Computed values

Q: What does DFT-r2SCAN give for Gd3TlN (space group Pm-3m)?
A: The largest atomic moment is 7.02 μB, the magnetisation is 2.21 T, the size of the spin polarisation at Fermi level is 63 % and the lead of parallel spins over the best other order is 12 meV per magnetic atom.

Q: What does r²SCAN+D4 give for MoTeS (space group F-43m) (remark: the magnetic order is undecided)?
A: The largest atomic moment is 0.11 μB, the magnetisation is 0.03 T, the size of the spin polarisation at Fermi level is 4 % and the lead of parallel spins over the best other order is 0.0 meV per magnetic atom.

Task: estimate the DFT-r2SCAN result for CeFe2Ge2 (space group I4/mmm).
Answer: largest atomic moment 2.83 μB, magnetisation 0.82 T, size of the spin polarisation at Fermi level 13 % and lead of parallel spins over the best other order 28 meV per magnetic atom

Task: estimate the DFT-PBE result for NbFeB (space group P-62m).
Answer: largest atomic moment 0.97 μB, magnetisation 0.07 T, size of the spin polarisation at Fermi level 13 % and lead of parallel spins over the best other order -18 meV per magnetic atom

Q: What does DFT-PBE give for Li2CrMoF8 (space group Cmmm)?
A: The largest atomic moment is 2.33 μB, the magnetisation is 0.00 T and the lead of parallel spins over the best other order is -11 meV per magnetic atom.

Task: estimate the DFT-r2SCAN result for Mn2Os (space group Pnma).
Answer: largest atomic moment 3.44 μB and lead of parallel spins over the best other order -315 meV per magnetic atom

Q: What does DFT-r2SCAN give for rutile RhO2 (remark: the magnetic order is undecided)?
A: The largest atomic moment is 0.32 μB, the magnetisation is 0.26 T, the size of the spin polarisation at Fermi level is 21 % and the lead of parallel spins over the best other order is 0.0 meV per magnetic atom.

Task: estimate the DFT-r2SCAN result for UNiSb2 (space group P4/nmm).
Answer: largest atomic moment 2.40 μB, magnetisation 0.00 T, size of the spin polarisation at Fermi level 0.0 % and lead of parallel spins over the best other order -42 meV per magnetic atom

Task: estimate the DFT-r2SCAN result for ZnMn2N2 (space group P6_3/mmc).
Answer: largest atomic moment 3.62 μB, magnetisation 0.00 T and lead of parallel spins over the best other order -521.1 meV per magnetic atom

Task: estimate the DFT-r2SCAN result for LaTc2Si2 (space group I4/mmm) (remark: the magnetic order is undecided).
Answer: largest atomic moment 0.38 μB, magnetisation 0.00 T, size of the spin polarisation at Fermi level 0.0 % and lead of parallel spins over the best other order -1.7 meV per magnetic atom

Task: estimate the DFT-r2SCAN result for GdMgIr4 (space group F-43m).
Answer: largest atomic moment 7.07 μB, magnetisation 0.76 T, size of the spin polarisation at Fermi level 33 % and lead of parallel spins over the best other order 10 meV per magnetic atom

Task: estimate the DFT-r2SCAN result for Fe2As (space group P2_1/c).
Answer: largest atomic moment 2.89 μB, magnetisation 0.00 T, size of the spin polarisation at Fermi level 0.0 % and lead of parallel spins over the best other order -20 meV per magnetic atom
Experiment gives Fe2As (P4/nmm) an ordered moment of 1.28 μB (for Fe, neutron diffraction).

Task: estimate the DFT-r2SCAN result for ReMnGe3 (space group Pnc2).
Answer: largest atomic moment 3.07 μB, magnetisation 0.30 T, size of the spin polarisation at Fermi level 100 % and lead of parallel spins over the best other order 68 meV per magnetic atom

Task: estimate the r²SCAN+rVV10 result for Cs2BeMn2Te4 (space group Ibam).
Answer: largest atomic moment 4.25 μB, magnetisation 0.00 T and lead of parallel spins over the best other order -179 meV per magnetic atom

Q: What does DFT-PBE give for Gd2MnC2Br (space group Amm2)?
A: The largest atomic moment is 6.84 μB, the magnetisation is 0.00 T and the size of the spin polarisation at Fermi level is 0.0 %.

Q: What does r²SCAN+U give for Fe9Si5O20 (space group C2) (remark: the magnetic order is undecided)?
A: The largest atomic moment is 3.78 μB.

Q: What does r²SCAN+U give for LiVWCl6 (space group P312)?
A: The largest atomic moment is 2.40 μB and the magnetisation is 0.00 T.

Q: What does r²SCAN+U give for MnTcO3 (space group R32)?
A: The largest atomic moment is 4.09 μB, the magnetisation is 0.00 T and the lead of parallel spins over the best other order is -186.7 meV per magnetic atom.

Q: What does DFT-r2SCAN give for Ti5S8 (space group P-3m1)?
A: The largest atomic moment is 0.41 μB, the magnetisation is 0.07 T, the size of the spin polarisation at Fermi level is 49 % and the lead of parallel spins over the best other order is 8 meV per magnetic atom.

Q: What does DFT-r2SCAN give for Li2Ni5O7 (space group C2/m)?
A: The largest atomic moment is 1.57 μB, the magnetisation is 0.00 T, the size of the spin polarisation at Fermi level is 0.0 % and the lead of parallel spins over the best other order is -33 meV per magnetic atom.

Task: estimate the r²SCAN+U+rVV10 result for Ba3V2O7 (space group I4/mmm).
Answer: largest atomic moment 0.76 μB, magnetisation 0.00 T and lead of parallel spins over the best other order -53 meV per magnetic atom

Q: What does r²SCAN+U give for Ag3NiCl8 (space group P-3)?
A: The largest atomic moment is 1.69 μB, the magnetisation is 0.00 T and the lead of parallel spins over the best other order is -1 meV per magnetic atom.

Task: estimate the DFT-r2SCAN result for Mn2RuAl2 (space group I4/mmm).
Answer: largest atomic moment 3.58 μB, magnetisation 0.00 T, size of the spin polarisation at Fermi level 0.0 % and lead of parallel spins over the best other order -27 meV per magnetic atom

Task: estimate the DFT-r2SCAN result for CsLaHg2Cd2 (space group P-3m1) (remark: the magnetic order is undecided).
Answer: largest atomic moment 0.07 μB, magnetisation 0.01 T, size of the spin polarisation at Fermi level 9 % and lead of parallel spins over the best other order 2 meV per magnetic atom

Q: What does DFT-r2SCAN give for Li3FeN2 (space group Ibam)?
A: The largest atomic moment is 2.97 μB, the magnetisation is 0.00 T and the lead of parallel spins over the best other order is -747 meV per magnetic atom.

Q: What does DFT-r2SCAN give for U3ON2 (space group C2/m)?
A: The largest atomic moment is 1.65 μB and the lead of parallel spins over the best other order is -24 meV per magnetic atom.

Task: estimate the DFT-r2SCAN result for Tl2Cu5O8 (space group Immm).
Answer: largest atomic moment 0.55 μB and magnetisation 0.00 T

Q: What does DFT-r2SCAN give for Lu6MnTe2 (space group P-62m)?
A: The largest atomic moment is 3.18 μB, the magnetisation is 0.07 T, the size of the spin polarisation at Fermi level is 40 % and the lead of parallel spins over the best other order is 20 meV per magnetic atom.

Q: What does DFT-r2SCAN give for YMnCo4 (space group P-6m2)?
A: The largest atomic moment is 3.27 μB, the magnetisation is 1.30 T, the size of the spin polarisation at Fermi level is 51 % and the lead of parallel spins over the best other order is 111 meV per magnetic atom.

Q: What does DFT-r2SCAN give for Mn6FeGaSi2 (space group I4/m)?
A: The largest atomic moment is 3.38 μB, the magnetisation is 0.40 T, the size of the spin polarisation at Fermi level is 58 % and the lead of parallel spins over the best other order is -131 meV per magnetic atom.

Task: estimate the DFT-r2SCAN result for LiCu2AuF8 (space group P-1).
Answer: largest atomic moment 0.73 μB, magnetisation 0.00 T and lead of parallel spins over the best other order -43.3 meV per magnetic atom

Q: What does DFT-r2SCAN give for AgCrS2 (space group Fd-3m)?
A: The largest atomic moment is 2.89 μB, the magnetisation is 0.51 T and the lead of parallel spins over the best other order is 11 meV per magnetic atom.
Measurements on AgCrS2 (R3m) find an ordered moment of 2.66 μB (for Cr, 1.5 K, neutron powder diffraction).